Calculated properties

[r2SCAN, at 300 K with vibrations] Ca2Ta2O7 [Fd-3m]: vibrationally corrected r²SCAN volume at room temperature = 13.03 Å³ per atom; vs expt.: volume 12.67 Å³/atom (diffraction)
[r2SCAN, at 300 K with vibrations] Sc5Ge3 [#193]: vibrationally corrected r²SCAN volume at room temperature = 20.34 Å³ per atom